{"compound": "monoclinic SiSe₂", "space_group": "#14", "system": "missing Se atom, on the 4e position, fractional coordinates 0.16, 0.03, 0.2", "method": "HSE06", "remark": "further charges may be stable", "ε(+2/0) − E_v [eV]": 0.23, "E_c − ε(+2/0) [eV]": 2.86}
{"compound": "monoclinic GaNiLa₂", "space_group": "#11", "method": "r²SCAN", "ε_2^inter(3 eV)": 13, "ε_2^inter(5 eV)": 6.1}
{"compound": "trigonal AlCo₃Fe₂", "space_group": "#164", "method": "r²SCAN", "mass density [g cm⁻³]": 7.66, "ΔE vs. competing phases [meV per atom]": -2, "E_coh per atom [eV atom⁻¹]": 4.86, "density of states at the Fermi level [per eV per atom]": 0.15}
{"compound": "Ca2CdP2", "space_group": "Cmc21", "method": "HSE06", "calculated band-gap energy [eV]": 2.01, "expt.": "optical gap = 1.98 eV (at an unstated temperature, by optical measurements)"}